LAK run on L21 Co2MnGe, uniaxially strained by -0.8% along [111] finished: density of states within about 0.2 eV of the Fermi level = 0.353 states/eV per atom, mean Fermi velocity = 5.299 10⁵ m/s, spin polarisation near the Fermi level = 42.85 %, largest spin moment on one atom = 3.290 μB; vs lab value: unstrained Co2MnGe (Fm-3m): ordered moment 3.25 μB (for Mn, XMCD)
DFT-HSE06 run on Sc2La6SO (Fm-3m, #225) (remark: doubtful: the cell and its end members may not have kept one structure) finished: energy of mixing from La3ScO and La3ScS in the Pm-3m structure = -7.748 meV/atom
r2SCAN+rVV10 run on PaPm2Rb2Se6 (C2/m, #12) finished: electron mass (at 4° from the normal to the bc plane) = 1.4 m_e, electron mass (along b) = 1.6 m_e, electron mass (at 4° from c) = 2.0 m_e
r2SCAN with spin–orbit coupling run on M′-type samarium tantalate, free carriers (electrons) finished: Seebeck coefficient at 600 K (doping 1e+18 per cm³) = -705 μV/K, Seebeck coefficient at 600 K (doping 1e+19 per cm³) = -507 μV/K, Seebeck coefficient at 600 K (doping 1e+20 per cm³) = -311 μV/K, Seebeck coefficient at 600 K (doping 1e+21 per cm³) = -133 μV/K
r2SCAN+rVV10 run on C16H9ClO4 (P-1) finished: electron density of states mass = 7.3 m_e, effective density of conduction states at 300 K = 5e+20 per cm³, distance to the next conduction band = 0.05 eV, hole mass = 10 m_e, hole density of states mass = 6.5 m_e, effective density of valence states at 300 K = 4.2e+20 per cm³
DFT-r2SCAN run on SrAgSF (P4/nmm) finished: mean Bader charge (Ag) = 0.30 e, mean Bader charge (Sr) = 1.64 e, mean Bader charge (S) = -1.08 e, mean Bader charge (F) = -0.86 e
DFT-r2SCAN run on BiPd2Ca8 (C2/m, #12) finished: width of hyperbolic range = 0.00 eV, mean interband ε2 from 800 to 2500 nm = 31
DFT-r2SCAN run on gadolinium scandate (P63/mmc, #194) finished: formation energy = -3.8 eV per atom
DFT-r2SCAN run on AgAu3 (I4/mmm) finished: shear modulus = 24.6 GPa, Young's modulus = 69.7 GPa, Poisson ratio = 0.42, density = 16.6 g/cm³, hydrostatic bulk modulus = 140 GPa, universal anisotropy index = 0.91
r2SCAN+rVV10 run on BiRbTe2 (R-3m, #166) finished: volume = 38 Å³ per atom
DFT-PBEsol run on PbRhTiLi (F-43m, #216), in the LiZrRhPb lattice finished: bulk modulus = 88 GPa
r2SCAN+U run on VIn3F6 (Pnnm, #58) finished: elastic constant (C44) = 17.5 GPa, elastic constant (C55) = 1.8 GPa, elastic constant (C66) = 16.7 GPa
DD-RSH-CAM run on barium yttrium oxide (Pnma, #62), potassium incorporated on the barium sublattice (remark: further charges may be stable) finished: transition level above valence band (+1/-1) = 1.61 eV, transition level below conduction band (+1/-1) = 4.56 eV
r2SCAN+rVV10 run on amorphous HfZrBaOx (Hf:Zr:Ba = 46:29:25) (remark: a learned potential made the glass) finished: mean Born charge (Ba) = 2.81 e, mean Born charge (Hf) = 4.72 e, mean Born charge (O) = -2.44 e, mean Born charge (Zr) = 4.75 e
r2SCAN+rVV10 run on C12H10N2O (Pc, #7) finished: electron mass (along b) = 2.4 m_e, electron mass (normal to the ab plane) = 2.8 m_e, electron mass (along a) = 7.7 m_e
r2SCAN+rVV10 with HSE06 band edges run on ordered Mg0.4Cd0.6Se (I-4m2, #119), selenium-on-cadmium antisite, crystallographic site 2a located at 0, 0, 0 (remark: further charges may be stable) finished: zero phonon line (electron capture at charge +1) = 1.61 eV, relaxation energy (electron capture at charge +1) = 0.62 eV, mean phonon energy (electron capture at charge +1) = 23 meV, classical barrier to nonradiative capture (electron capture at charge +1) = 0.40 eV, emission peak if radiative (electron capture at charge +1) = 0.99 eV, emission width at 300 K (electron capture at charge +1) = 0.43 eV
DFT-HSE06 run on Ta2TiGe3C6 (P3m1) finished: formation energy = 0.2 eV per atom
DFT-r2SCAN run on Nb3C2P (P63/mmc, #194) finished: absorption of a small sphere in water (400 to 700 nm) = 15 μm²/μm³, absorption of a small sphere in water (700 to 1350 nm) = 3.7 μm²/μm³
r2SCAN+rVV10 run on C18H10S2 (P21/c, #14) finished: field gradient Vzz (S) = 16.8 ×10²¹ V/m², field gradient's asymmetry (S) = 0.62, quadrupole coupling size (S) = 28.2 MHz, highest NQR line (S) = 15.0 MHz
DFT-r2SCAN run on C13H13F3N2O2 (P-1) finished: r2SCAN gap without the coupling = 3.37 eV
DFT-r2SCAN run on RuMn2Cr (Fm-3m, #225) finished: unscreened plasma energy of free electrons = 2.60 eV, lowest plasmon = 13.86 eV, sunlight absorbed by an opaque piece = 45 %, daylight through a 10 nm film = 26 %, mean interband ε2 from 800 to 2500 nm = 32
DFT-r2SCAN run on InRh5Sc4 (P4/mmm, #123) finished: permittivity at 633 nm (ε1) = -4.2, permittivity at 633 nm (ε2) = 12
r2SCAN+rVV10 run on Ta2Se3(10-1) deposited on RbGeI3(110) (remark: this method failed a lab check: work of separation) finished: work of separation = 0.21 J/m²
SOGGA11 run on Ga3In4As4Sb3 (R3m), -2% biaxial strain in the (0001) plane finished: energy relative to the unstrained cell = 8.173 meV/atom, mean in-plane stress, positive in tension = -2.170 GPa
r2SCAN+rVV10 run on ZrTaSe4 (C2/m) finished: nearest neighbours (Ta–Se) = 2.60 Å, nearest neighbours (Zr–Se) = 2.67 Å
DFT-PBEsol run on DyCd3 (I4/mmm, #139), uniaxially strained by +1.2% along [110] finished: lattice constant a = 5.037 Å, lattice constant c = 7.003 Å, density = 9.341 g/cm³, mean distance to the nearest neighbour = 3.067 Å, shortest distance from Dy to its first shell of neighbours = 3.067 Å, longest distance from Dy to its first shell of neighbours = 3.067 Å
r2SCAN with spin–orbit coupling run on CdCu2GeTe2S2 (C2, #5), hole carriers (remark: The undoped crystal's own electrons and holes change the coefficient by 10 μV/K or more up to 10¹⁸ per cm³ at 600 K and up to 10¹⁹ at 900 K, and the second set's often at heavier doping and lower temperature too. Those values, of which some even have their sign reversed, hang on the gap, and on giving electrons and holes the same relaxation time. r2SCAN usually makes a gap too narrow. HSE06 gives these bands a gap of 0.97 eV) finished: Seebeck coefficient at 300 K (doping 1e+18 per cm³) = 428 μV/K, Seebeck coefficient at 300 K (doping 1e+19 per cm³) = 245 μV/K, Seebeck coefficient at 300 K (doping 1e+20 per cm³) = 124 μV/K, Seebeck coefficient at 300 K (doping 1e+21 per cm³) = 66 μV/K
AM05 run on Heusler Mn2VAl (Fm-3m) finished: formation energy = -0.3 eV per atom
r2SCAN with HSE06 band edges run on Ca2Pt3O8 (R-3m), interstitial O, in equilibrium with the phases into which the crystal would decompose (remark: further charges may be stable) finished: formation energy with Fermi level at valence band top (charge 0) = 1.71 eV
r2SCAN+rVV10 run on Ba2Sb(100) (I4/mmm, #139) finished: work function = 2.5 eV
DFT-r2SCAN run on Ag4HfSc5 (P4/mmm, #123) finished: wavelength (dip in reflectance) = 490 nm, reflectance (dip in reflectance) = 39 %
r2SCAN+U run on Mo2FeLiO8 (P-1, #2) finished: energy above hull = 0.0 meV/atom, density = 3.97 g/cm³